At the DFT (r2SCAN) level, TlHgF₃ in No. 160 shows a ΔH_f of -1.7 eV per atom.

At the DFT (PBEsol) level, ordered Hf₀.₇₅Ti₀.₂₅O₂ in No. 121 shows a ΔH_f of -3.4 eV per atom.

At the DFT (r2SCAN) level, LiMo₃S₃ in No. 176 shows a ΔH_f of -0.8 eV per atom.

According to DFT (r2SCAN), ZnGa₂TiN₄ in No. 4 has a ΔH_f of -0.8 eV per atom.

At the r²SCAN+D4 level, RhPt₂Bi₃ in No. 156 shows a ΔH_f of -0.1 eV per atom.

According to r²SCAN+rVV10, Ca4Tl3H2 in I4/mmm has a ΔH_f of -0.6 eV per atom.

At the DFT (PBE) level, CsTl₂HgCl₅ in No. 140 shows a ΔH_f of -1.2 eV per atom.

According to r²SCAN+rVV10, caesium astatide in No. 225 has a ΔH_f of -1.6 eV per atom.

At the r²SCAN+U level, Rb₂TlMgF₆ in No. 225 shows a ΔH_f of -2.9 eV per atom.

According to r²SCAN+U, K₃VBr₅ in No. 193 has a ΔH_f of -1.7 eV per atom.

According to DFT (r2SCAN), ordered Hf₀.₅Zr₀.₅H₃ in No. 200 has a ΔH_f of -0.4 eV per atom.

At the DFT (r2SCAN) level, Lu₂GeMoO₈ in No. 82 shows a ΔH_f of -2.9 eV per atom.

At the r²SCAN+rVV10 level, Ba₃BiO₃Br₃ in No. 62 shows a ΔH_f of -2.5 eV per atom.

At the r²SCAN+rVV10 level, Hf₃Rh₄Hg₂ in No. 139 shows a ΔH_f of -0.7 eV per atom.

At the DFT (PBE) level, LiTaWO6 in Ima2 shows a ΔH_f of -2.4 eV per atom.

At the r²SCAN+rVV10 level, zinc-blende InP in F-43m shows a ΔH_f of -0.4 eV per atom. Measurements on InP (F-43m) find a formation enthalpy of -0.39 eV/atom (298 K, thermochemical tables).

According to DFT (PBE), Ca₂BiTaO₆ in No. 87 (remark: doubtful: it includes the strain energy of another functional's geometry) has a ΔH_f of -2.5 eV per atom.

According to DFT (r2SCAN), ordered W₀.₅Mo₁.₅B in No. 42 has a ΔH_f of -0.3 eV per atom.

According to DFT (PBE), CsScRh₅As₂ in No. 123 has a ΔH_f of -0.5 eV per atom.

At the r²SCAN+rVV10 level, Cs₂Po in No. 189 shows a ΔH_f of -1.1 eV per atom.

At the DFT (PBE) level, Ba₂YInSe₅ in No. 36 shows a ΔH_f of -1.7 eV per atom.

According to DFT (r2SCAN), ZnMoO₄·H₂O in No. 2 has a ΔH_f of -1.7 eV per atom.

According to r²SCAN+U, manganite (manganese(III) oxide hydroxide) has a ΔH_f of -1.7 eV per atom. In experiments on it, the formation enthalpy is -577 kJ/mol (monoclinic, 298 K).

At the DFT (PBE) level, distrontium germanide in No. 225 shows a ΔH_f of -0.5 eV per atom.

According to DFT (PBEsol), GaAlSb2 in R-3m has a ΔH_f of 0.0 eV per atom.

At the r²SCAN+rVV10 level, PaON in No. 129 shows a ΔH_f of -3.1 eV per atom.

According to DFT (PBEsol), ScMg₃ in No. 221 has a ΔH_f of 0.0 eV per atom.

According to r²SCAN+rVV10, sodium trifluoroberyllate in No. 19 has a ΔH_f of -3.3 eV per atom.

According to r²SCAN+D3, SrLaO₂Br in No. 65 has a ΔH_f of -3.2 eV per atom.

According to DFT (PBEsol), Ba₂Rh₃Ir in No. 166 has a ΔH_f of -0.1 eV per atom.

At the r²SCAN+rVV10 level, Ba₃Hf₃Ge₂S₁₁ in No. 2 shows a ΔH_f of -1.7 eV per atom.

At the DFT (r2SCAN) level, LaGdAl₂O₆ in No. 31 shows a ΔH_f of -3.6 eV per atom.